First-principles data

DFT-r2SCAN run on BaBiO(BO3) in Pnma finished: density at 300 K = 6.35 g cm⁻³, static bulk modulus = 51 GPa, volumetric elastic modulus at 0 K = 49 GPa, volumetric elastic modulus at 300 K = 46 GPa, heat capacity Cp at 300 K = 130.2 J/(mol K), mass-specific heat capacity at 300 K = 0.309 J/(g K)
r²SCAN+rVV10 run on 1T-PtS2 in P-3m1 finished: density at 300 K = 7.59 g cm⁻³, static bulk modulus = 24 GPa, volumetric elastic modulus at 0 K = 23 GPa, volumetric elastic modulus at 300 K = 21 GPa, heat capacity Cp at 300 K = 65.7 J/(mol K), mass-specific heat capacity at 300 K = 0.253 J/(g K); vs measured: density = 7.85 g/cm³ (300 K), heat capacity = 65.91 J/(mol K) (298.15 K, evaluated compilation)
DFT-r2SCAN run on CaBe2N2 in I4/mcm finished: density at 300 K = 2.68 g cm⁻³, static bulk modulus = 99 GPa, volumetric elastic modulus at 0 K = 96 GPa, volumetric elastic modulus at 300 K = 94 GPa, heat capacity Cp at 300 K = 77.5 J/(mol K), mass-specific heat capacity at 300 K = 0.900 J/(g K)
DFT-r2SCAN run on Mn3Pd5 in Cmmm finished: density at 300 K = 9.63 g cm⁻³, static bulk modulus = 148 GPa, volumetric elastic modulus at 0 K = 146 GPa, volumetric elastic modulus at 300 K = 140 GPa, heat capacity Cp at 300 K = 197.6 J/(mol K), mass-specific heat capacity at 300 K = 0.283 J/(g K)
DFT-r2SCAN run on La5Sn3 in P63/mcm finished: density at 300 K = 6.21 g cm⁻³, static bulk modulus = 47 GPa, volumetric elastic modulus at 0 K = 47 GPa, volumetric elastic modulus at 300 K = 46 GPa, heat capacity Cp at 300 K = 202.4 J/(mol K), mass-specific heat capacity at 300 K = 0.193 J/(g K)
DFT-r2SCAN run on spinel Cu2GeO4 in I4_1/amd finished: density at 300 K = 5.73 g cm⁻³, static bulk modulus = 70 GPa, volumetric elastic modulus at 0 K = 68 GPa, volumetric elastic modulus at 300 K = 63 GPa, heat capacity Cp at 300 K = 133.0 J/(mol K), mass-specific heat capacity at 300 K = 0.504 J/(g K)
DFT-r2SCAN run on iridium(III) fluoride (IrF3) in R-3c finished: density at 300 K = 8.43 g cm⁻³, static bulk modulus = 67 GPa, volumetric elastic modulus at 0 K = 64 GPa, volumetric elastic modulus at 300 K = 62 GPa, heat capacity Cp at 300 K = 80.4 J/(mol K), mass-specific heat capacity at 300 K = 0.323 J/(g K)
DFT-r2SCAN run on scheelite-type barium molybdate(VI) (BaMoO4) in I4_1/a finished: density at 300 K = 4.84 g cm⁻³, static bulk modulus = 63 GPa, volumetric elastic modulus at 0 K = 62 GPa, volumetric elastic modulus at 300 K = 60 GPa, heat capacity Cp at 300 K = 117.6 J/(mol K), mass-specific heat capacity at 300 K = 0.395 J/(g K); vs measured: density = 4.975 g/cm³ (scheelite), bulk modulus = 56 GPa (scheelite, high-pressure synchrotron powder X-ray diffraction), heat capacity = 114.7 J/(mol K) (298 K)
DFT-r2SCAN run on lithium borocarbide (LiBC) in P6_3/mmc finished: density at 300 K = 2.13 g cm⁻³, static bulk modulus = 129 GPa, volumetric elastic modulus at 0 K = 124 GPa, volumetric elastic modulus at 300 K = 122 GPa, heat capacity Cp at 300 K = 40.2 J/(mol K), mass-specific heat capacity at 300 K = 1.35 J/(g K)
DFT-r2SCAN run on CaFe2O4-type BaLa2O4 finished: density at 300 K = 6.26 g cm⁻³, static bulk modulus = 82 GPa, volumetric elastic modulus at 0 K = 83 GPa, volumetric elastic modulus at 300 K = 83 GPa, heat capacity Cp at 300 K = 158.2 J/(mol K), mass-specific heat capacity at 300 K = 0.331 J/(g K)
DFT-r2SCAN run on Ba2PrSbO6 in R-3 finished: density at 300 K = 6.50 g cm⁻³, static bulk modulus = 132 GPa, volumetric elastic modulus at 0 K = 129 GPa, volumetric elastic modulus at 300 K = 127 GPa, heat capacity Cp at 300 K = 210 J/(mol K), mass-specific heat capacity at 300 K = 0.331 J/(g K); vs measured: Ba2PrSbO6 (Fm-3m): density = 6.676 g/cm³
r²SCAN+U run on MnPtF6 in R-3 finished: density at 300 K = 5.59 g cm⁻³, static bulk modulus = 25 GPa, volumetric elastic modulus at 0 K = 23 GPa, volumetric elastic modulus at 300 K = 20 GPa, heat capacity Cp at 300 K = 167.2 J/(mol K), mass-specific heat capacity at 300 K = 0.459 J/(g K); vs measured: density = 5.64 g/cm³ (LiSbF6 type, powder)